Computed values

Crystal; Symmetry; System; Theory; Remark; Highest-frequency Γ mode without LO–TO splitting [1/cm]; lab value
PtCuIn4; I422; -; PBEsol; without LO-TO splitting; 197; -
Ag₂BaCaP₂; No. 164; -; r2SCAN; without LO-TO splitting; 239; -
AlCdSbSe; No. 160; -; r2SCAN+rVV10; without LO-TO splitting; 344; -
AsLiSr; No. 187; -; HSE06; without LO-TO splitting; 402; -
La₂Sc₂Se₅Te; No. 38; -; r2SCAN+D4; without LO-TO splitting; 273; -
SrMoO3; P-1; -; r2SCAN+U; without LO-TO splitting; 752; -
Ni₆Sc₄TiV; No. 12; -; PET-OMat-S (machine-learned potential); without LO-TO splitting; 273; -
Cu₂KO₄V; No. 121; -; SOGGA11; without LO-TO splitting; 671; -
orthorhombic copper germanate; -; -; PBEsol+U; without LO-TO splitting; 837; highest zone-centre phonon = 879 cm⁻¹ (Raman scattering)
AlCa₂N₄; No. 139; -; SevenNet-0 (machine-learned potential); without LO-TO splitting; 633; -
AlLu₃O₆; No. 36; -; r2SCAN; without LO-TO splitting; 768; -
double perovskite Gd₂IrMgO₆; -; -; r2SCAN; without LO-TO splitting; 684; -
Cs₂ZnI₄ (cesium tetraiodozincate); No. 11; -; PET-MAD-S 1.6+D3(BJ) (machine-learned potential); without LO-TO splitting; 191; -
LiAg2SbS4; I-4; +0.5% uniaxial strain along [110]; PBEsol; without LO-TO splitting; 368; -
Cd2Pb3S2Te3; R3m; -; r2SCAN; without LO-TO splitting; 256; -
GaLaZn; No. 74; -; PET-OMat-S (machine-learned potential); without LO-TO splitting; 176; -